| crystal | space group | case | method | remark | result | observed |
|---|---|---|---|---|---|---|
| Al1 Ge1 Te1 | R-3m, No. 166 | - | r2SCAN+rVV10 | - | crystallographic density Dx 4.47 g/cm^3; cohesive energy Ec 3.77 eV atom⁻¹ | - |
| Ca1 F4 O1 Ti1 | P21/c, No. 14 | - | HSE06 | - | calculated smallest direct gap 5.73 eV | - |
| RhSb3 | Im-3 | - | HSE06 | - | calculated smallest direct gap 0.13 eV | - |
| I3 Li1 V1 | R3c, No. 161 | - | r2SCAN+rVV10 | - | E_form -1.0 eV atom⁻¹ | - |
| cubic BaZrO3 | Pm-3m | on the lattice of SrZrO3 | revPBE | - | calculated electronic band gap 3.3 eV | BaZrO3 (Pm-3m): optical gap 4.76 eV (assuming an indirect gap, at an unstated temperature, from a Tauc plot of transmission, on a single crystal) |
| C2 Ir1 Y1 | P4/nmm, No. 129 | - | r²SCAN | - | calculated electronic band gap 0.0 eV | - |
| Mo1 N3 Ta1 W1 | P3m1, No. 156 | - | r²SCAN | - | basal-plane ρλ 7.900 10⁻¹⁶ Ω m²; (ρλ)_c 12.01 10⁻¹⁶ Ω m²; Poisson's ratio (Voigt–Reuss–Hill average) 0.289; longitudinal wave speed cL in a polycrystal 6.752 km/s; isotropic aggregate VS 3.679 km/s; elastic-constant Debye temperature TD 560.4 K | - |
| Ga1 La1 Rh1 | Pnma, No. 62 | - | r²SCAN | - | crystallographic density Dx 8.33 g/cm^3; ΔE vs. competing phases 6 meV per atom; cohesive energy Ec 4.94 eV atom⁻¹; total density of states (TDOS) at EF 0.61 per eV per atom | - |
| Li2 Mo1 O6 Zr1 | R3, No. 146 | - | HSE06 | - | E_form -2.5 eV atom⁻¹ | - |
| As2 Ga5 In2 P5 | R3m, No. 160 | selenium replacing arsenic (site 2 of 2), 25% Se | PBE | - | length of lattice vector a 4.053 angstrom; c-axis length 69.73 angstrom; doped-site bond distance d_avg, averaged over the 4 nearest neighbours 2.576 angstrom; volume change per atom 1.583 % | - |
| Au1 Sn1 Y1 | P63mc, No. 186 | - | PBEsol | - | V/N 23 Å3/atom | volume 22.87 Å³/atom (diffraction) |
| Ge1 O6 Te1 Tl2 | P-31c, No. 163 | no spin | r2SCAN+rVV10 | - | V/N 16 Å3/atom | - |
| perovskite KZnF3 | Pm-3m, No. 221 | - | r²SCAN | - | V/N 13 Å3/atom | volume 13.29 Å³/atom (diffraction) |
| La2PI | R-3m | - | isotropic Eliashberg theory in PBEsol | - | isotropic Migdal–Eliashberg critical temperature 0.0 K | - |
| S1 Se1 Zn2 | P-4m2, No. 115 | - | PBEsol | - | V/N 21 Å3/atom | - |
| TlAgF6 | C2 | - | r²SCAN | - | magnetic moment per atom 0.0 μB per atom | - |
| Ge1 P2 Sr1 | I-42d, No. 122 | - | r2SCAN+rVV10 | - | magnetic moment per atom 0.0 μB per atom | - |
| Nb2B | P-3m1 | - | SevenNet-0 (machine-learned potential) | - | V/N 15 Å3/atom | - |
| hcp Rb | - | - | PBEsol | without LO-TO splitting | highest-frequency Γ mode without LO–TO splitting 50 1/cm | - |
| Ca1 In2 N2 | P63/mmc, No. 194 | - | r2SCAN, without spin-orbit coupling, averaged at 300 K | - | average effective mass of holes 0.45 m0 | - |
| Cu1 K1 S3 Zr1 | Cmcm, No. 63 | - | r2SCAN+rVV10 | - | E_form -1.5 eV atom⁻¹ | - |
| F1 Ga2 Sb1 | R-3m, No. 166 | - | PET-MAD-S 1.6 (machine-learned potential) | - | E_form -0.6 eV atom⁻¹ | - |
| Si: the Si(001) surface with 2 F and 1 Si added, structure 62eeec | - | - | PBEsol | - | energy difference ΔE with respect to the starting configuration -2.69 eV | - |
| wurtzite CdS | - | - | vdW-DF3-opt2 | - | E_form -0.7 eV atom⁻¹ | formation enthalpy -162 kJ/mol, or -0.84 eV/atom (α (hexagonal), 298 K) |